First-principles data

r2SCAN, harmonic, at constant volume predicts that La3YO6 (R-3) has a harmonic heat capacity at 298 K by r2SCAN of 213 J/(mol K).
DFT-r2SCAN gives Ti5Pd (P4/mmm) an energy above hull of 53 meV/atom, a cohesive energy of 4.76 eV/atom, a states at Fermi level of 1.16 per eV per atom, an unenhanced Sommerfeld coefficient of 16.32 mJ/(mol K²) and a density of 5.72 g/cm³.
harmonic phonons (r2SCAN, with PBEsol+U's Born charges) gives Cu1 F5 V1 (C2/c, no. 15) a ratio of the lowest phonon gap's upper edge to its lower (1 if there is no gap) by r2SCAN of 1, a zero-point energy by r2SCAN of 53.7 meV per atom, a vibrational entropy at 298 K by r2SCAN of 166.6 J/(mol K) and a harmonic heat capacity at 298 K by r2SCAN of 144.9 J/(mol K).
PBEsol+DMFT gives Fe4 Hf1 Zr1 (P-3m1, no. 164) an electronic heat capacity coefficient γ of 70.38 mJ/(mol K²).
r2SCAN+U predicts that La1 O12 Ti4 Zn3 (Im-3, no. 204) has an energy above hull of 60 meV/atom, a states at Fermi level of 0.14 per eV per atom, an unenhanced Sommerfeld coefficient of 6.6 mJ/(mol K²) and a density of 5.63 g/cm³.
r2SCAN+U, quasi-harmonic to first order, at constant pressure, with the electrons' part, if any predicts that Mg2 Mo1 O4 (Pbca, no. 61) has a heat capacity at constant pressure at 300 K by r2SCAN+U of 132.3 J/(mol K).
r2SCAN+rVV10 gives Ba4 In1 N1 (Cmcm, no. 63) an energy above hull of 15 meV/atom, a cohesive energy of 3.26 eV/atom, a states at Fermi level of 0.62 per eV per atom, an unenhanced Sommerfeld coefficient of 8.82 mJ/(mol K²) and a density of 4.92 g/cm³.
DFT-r2SCAN gives ScZnIn2 (P4/mmm) an energy above hull of 0.0 meV/atom, a cohesive energy of 2.96 eV/atom, a states at Fermi level of 0.32 per eV per atom, an unenhanced Sommerfeld coefficient of 2.96 mJ/(mol K²) and a density of 6.97 g/cm³.
PBEsol+DMFT gives LaNi2AsN (Cmcm) an electronic heat capacity coefficient γ of 10.980 mJ/(mol K²).
r2SCAN+rVV10 predicts that C12H12Ag2CoN8 (P-421c, no. 114) has a vibrational entropy (50 K) of 52 J/(mol K), a vibrational entropy (100 K) of 144 J/(mol K), a vibrational entropy (200 K) of 294 J/(mol K), a vibrational entropy (298 K) of 416 J/(mol K), a vibrational entropy (600 K) of 738 J/(mol K) and a vibrational entropy (1000 K) of 1064 J/(mol K).
DFT-r2SCAN gives Ni1 Pd4 W1 (C2/c, no. 15) an energy above hull of 104 meV/atom, a cohesive energy of 4.83 eV/atom, a states at Fermi level of 0.83 per eV per atom, an unenhanced Sommerfeld coefficient of 11.76 mJ/(mol K²), a density of 13.03 g/cm³ and a formation energy with spin-orbit coupling of 0.013 eV/atom.
r2SCAN+rVV10 gives Na1 Pr1 Te2 (Fd-3m, no. 227) an isochoric heat capacity (50 K) of 51.6 J/(mol K), an isochoric heat capacity (100 K) of 82.4 J/(mol K), an isochoric heat capacity (200 K) of 94.8 J/(mol K), an isochoric heat capacity (298 K) of 97.6 J/(mol K), an isochoric heat capacity (600 K) of 99.2 J/(mol K) and an isochoric heat capacity (1000 K) of 99.6 J/(mol K).
PBEsol+DMFT gives the Fe1 P1 Pd1 (100) surface (P4/nmm, no. 129) (d_slab = 7.2 Å) an electronic heat capacity coefficient γ of 24.186 mJ/(mol K²).
DFT-r2SCAN gives Ba2AgZn3Ge4 (P-4m2) an energy above hull of 34 meV/atom, a cohesive energy of 3.08 eV/atom, a states at Fermi level of 0.31 per eV per atom, an unenhanced Sommerfeld coefficient of 7.4 mJ/(mol K²) and a density of 6.56 g/cm³.
DFT-PBEsol gives rock-salt LaSb (Fm-3m) a mean linear thermal expansion coefficient at 300 K of 10.54 10⁻⁶/K, a mean Grüneisen parameter at 300 K of 1.502, a heat capacity at constant pressure at 300 K of 49.70 J/(mol K) and an entropy at 298.15 K of 86.18 J/(mol K).
PBEsol+DMFT predicts that orthorhombic LaTiO3 (Pnma) (+6.75% shear strain between [010] and [001]) has an electronic heat capacity coefficient γ of 11.135 mJ/(mol K²).
r2SCAN+rVV10 gives amorphous Ti88Pb12 oxide (remark: a learned potential made the glass) a vibrational entropy at 300 K of 2.26 k_B per atom and a zero-point energy of 71.5 meV/atom.
DFT-r2SCAN gives Cr1 Ga1 Ir2 (I4/mmm, no. 139) an energy above hull of 0.0 meV/atom, a cohesive energy of 5.55 eV/atom, a states at Fermi level of 0.28 per eV per atom, an unenhanced Sommerfeld coefficient of 2.64 mJ/(mol K²), a density of 15.3 g/cm³ and a formation energy with spin-orbit coupling of -0.386 eV/atom.
DFT-r2SCAN gives Au3 Y1 Zn9 (C2/m, no. 12) an energy above hull of 61 meV/atom, a cohesive energy of 2.39 eV/atom, a states at Fermi level of 0.35 per eV per atom, an unenhanced Sommerfeld coefficient of 10.9 mJ/(mol K²), a density of 9.92 g/cm³ and a formation energy with spin-orbit coupling of -0.274 eV/atom.
r2SCAN+rVV10 predicts that glassy Nb0.6Ti0.19Hf0.13Zr0.08O2.3 (remark: a learned potential made the glass) has a vibrational entropy at 300 K of 2.27 k_B per atom and a zero-point energy of 71.8 meV/atom.
DFT-r2SCAN predicts that As2 Cu1 La2 O2 Zn1 (P-4m2, no. 115) has an energy above hull of 11 meV/atom, a cohesive energy of 5.08 eV/atom, a states at Fermi level of 0.26 per eV per atom, an unenhanced Sommerfeld coefficient of 4.96 mJ/(mol K²) and a density of 6.57 g/cm³.
When Mo3P (I-42m) is measured, the Sommerfeld coefficient is 10.32 mJ/(mol K²) (by heat capacity, on a polycrystal). PBEsol+DMFT predicts that Mo3P (Pm-3n) (on the lattice of V3P) has an electronic heat capacity coefficient γ of 4.552 mJ/(mol K²).
DFT-r2SCAN gives tetragonal Na3PS4 (P-421c) an isochoric heat capacity (50 K) of 53.6 J/(mol K), an isochoric heat capacity (100 K) of 111.2 J/(mol K), an isochoric heat capacity (200 K) of 159.2 J/(mol K), an isochoric heat capacity (298 K) of 177.6 J/(mol K), an isochoric heat capacity (600 K) of 193.6 J/(mol K) and an isochoric heat capacity (1000 K) of 197.6 J/(mol K).
PBEsol+DMFT predicts that Fe1 P1 Ta1 (Pnma, no. 62) has an electronic heat capacity coefficient γ of 2.088 mJ/(mol K²).